According to r2SCAN+U, CrSiF6 [#2] has a highest phonon frequency of 894 cm-1, a highest longitudinal phonon frequency at gamma of 894 cm-1, a mean phonon frequency of 367 cm-1, a Debye temperature of the mean phonon frequency of 705 K, a widest phonon gap of 47 cm-1 and a zero point energy of 68.3 meV/atom.
According to HSE, Al4GeO8 [#12] has a theoretical smallest direct gap of 6.011 eV.
According to HSE, CaPdF5 [C2/c] has a sizes of the largest moments within atomic spheres (Pd) of 0.60 μB.
According to HSE, AlB2-type yttrium diboride [#191] has an elastic constant C33 of 372.8 GPa, an elastic constant C44 of 173.6 GPa, a Poisson's ratio (Hill average) of 0.133, a longitudinal speed of sound in a polycrystal of 8.792 km/s, a transverse speed of sound in a polycrystal of 5.719 km/s and an elastic Debye temperature of 815.2 K.
According to r2SCAN shifted to the HSE06 gap, LuBiO3 [C2/c] has a refractive index at 589 nm (along b) of 2.17, a refractive index at 589 nm (at 20° from c) of 2.22 and a refractive index at 589 nm (at 39° from a) of 2.23.
At the rVV10 level, Bi2OSe2 [#12] (in the Bi2OS2 lattice) shows a lowest optical phonon at the zone centre (negative if imaginary) of 37.01 cm⁻¹.
According to r²SCAN, Na2NbPN4 [#82] has a distance to the next valence band of 0.00 eV.
In the lab, Lu2Ti2O7 (Fd-3m) shows a density of 7290 kg/m³. According to r²SCAN, lutetium titanate [#12] has a shear modulus of 44.5 GPa, a Young's modulus of 121 GPa, a Poisson ratio of 0.35, a density of 5.94 g/cm³, a hydrostatic bulk modulus of 136 GPa and a universal anisotropy index of 0.83.
According to r2SCAN with HSE06 band edges, a Ta3Sc gate electrode on a-SiO2 (remark: a learned potential made the glass; doubtful) has a hole barrier of 5.61 eV.
At the r²SCAN level, sodium peroxide [#189] shows an electron mass (in the ab plane) of 1.3 m_e and an electron mass (along c) of 0.40 m_e.
At the r²SCAN level, LaGaOSe2 [#29] (300 K) shows a lattice thermal conductivity (a) of 4.5 W/(m K), a lattice thermal conductivity (b) of 2.1 W/(m K) and a lattice thermal conductivity (c) of 5.2 W/(m K).
At the r²SCAN level, Ba2Ag3AlSn4 [#115] shows a field gradient Vzz (Ba) of 3.83 ×10²¹ V/m², a field gradient's asymmetry (Ba) of 0.74, a quadrupole coupling size (Ba) of 21.9 MHz, a highest NQR line (Ba) of 11.9 MHz, a field gradient Vzz (Al) of -1.29 ×10²¹ V/m² and a field gradient's asymmetry (Al) of 0.00.
At the r²SCAN level, ScPdAuIn [#216] shows a states at Fermi level with spin-orbit coupling of 0.47 per eV per atom.
At the r2SCAN+U level, LaCe2UO8 [#47] shows an electrons per atom (filled shells, La 5d) of 1.1, a band centre from the valence band top (filled shells, La 5d) of -3.58 eV, an electrons per atom (filled shells, La 4f) of 0.2, a band centre from the valence band top (filled shells, La 4f) of -2.42 eV, an electrons per atom (filled shells, Ce 5d) of 1.3 and a band centre from the valence band top (filled shells, Ce 5d) of -3.95 eV.
According to DD-RSH-CAM, a S vacancy defect in RbPt2S3 [#166] has a transition level below conduction band (+2/+1) of 2.39 eV, a transition level above valence band (+1/0) of 0.51 eV, a transition level below conduction band (+1/0) of 2.09 eV, a transition level above valence band (0/-1) of 2.15 eV and a transition level below conduction band (0/-1) of 0.44 eV.
At the r2SCAN+rVV10 level, C8H8ClN3S [P-1] shows an electrons per atom (filled shells, S 3p) of 4.5, a band centre from the valence band top (filled shells, S 3p) of -1.38 eV, an electrons per atom (filled shells, Cl 3p) of 5.1 and a band centre from the valence band top (filled shells, Cl 3p) of -3.59 eV.
At the r²SCAN level, CoNi3 [#187] shows a lattice constant a of 2.460 Å, a lattice constant c of 8.072 Å, a density of 9.223 g/cm³, a mean distance to the nearest neighbour of 2.457 Å, a shortest distance from Ni to its first shell of neighbours of 2.456 Å and a longest distance from Ni to its first shell of neighbours of 2.479 Å.
According to r2SCAN+rVV10, magnesium tetrachloroaluminate [#15] has a rms displacement along one axis at 298 K (Mg) of 0.154 Å, a rms displacement along one axis at 298 K (Al) of 0.151 Å and a rms displacement along one axis at 298 K (Cl) of 0.171 Å.
Experiment gives unstrained SiO2 (C2221) a volume of 15.08 Å³/atom (diffraction). At the PET-OMat-S (machine-learned potential) level, orthorhombic tridymite (silicon dioxide) [#20] (+2% uniaxial strain parallel to [100]) shows a volume of 16.0 Å³/atom.
According to r2SCAN+rVV10 shifted to the HSE06 gap, Na2TlReCl8 [#10] has a refractive index at long wavelengths of 2.81, an electronic permittivity of 7.89, a refractive index at 589 nm of 1.25, a birefringence at long wavelengths of 1.763, a birefringence at 589 nm of 1.673 and an onset of direct absorption at 1 per μm of 0.86 eV.
According to r2SCAN+rVV10, Ba2MnScTe5 [#36] (300 K) has a median speed (heat carriers along the best direction) of 1.1 km/s and a median lifetime (heat carriers along the best direction) of 10 ps.
According to r²SCAN, La4AuC [#15] has a states at the Fermi level of 1.03 per eV per atom.
According to r²SCAN, Ni3AuSb8 [#148] has a states at Fermi level with spin-orbit coupling of 0.33 per eV per atom.
According to r²SCAN, GdAg16Al7B8O32 [#82] has a formation energy of -1.85 eV/atom.
According to r2SCAN+rVV10, Zr3TiS8 [R-3m] has a shear modulus of 19.5 GPa, a Young's modulus of 49.7 GPa, a Poisson ratio of 0.28, a density of 3.54 g/cm³, a hydrostatic bulk modulus of 28.0 GPa and a universal anisotropy index of 14.
At the r²SCAN level, the Pd5Se(21-1) surface [#12] (Pd termination above Pd3Se) shows an outer atoms move out from slab middle (Pd) of -0.07 Å.
At the r2SCAN+rVV10 with HSE06 band edges level, Cd(0001)/Li2CO3(001) shows an electron barrier of 3.56 eV.
At the r²SCAN level, NbCoGe [#216] shows a mean Bader basin volume (Nb) of 14.1 Å³, a mean Bader basin volume (Co) of 13.8 Å³ and a mean Bader basin volume (Ge) of 17.6 Å³.
According to r²SCAN, YIrAl4 [#51] has a plasma frequency of 2.57 eV, a rms Fermi velocity of 4.24 ×10⁵ m/s, a resistivity times mean free path of 36.8 ×10⁻¹⁶ Ω m², a lowest plasma frequency of 2.54 eV, a highest plasma frequency of 2.62 eV and a resistivity times mean free path along best axis of 34.2 ×10⁻¹⁶ Ω m².
At the r2SCAN+rVV10 level, ordered Mg0.75Hg0.25O [#31] shows a formation energy of -2.24 eV/atom.
At the r²SCAN level, ScAu2 [I4/mmm] shows a volume of 18.3 Å³/atom.
At the r²SCAN level, K5TaO5 [#15] shows a cohesive energy with spin-orbit coupling of 4.49 eV/atom.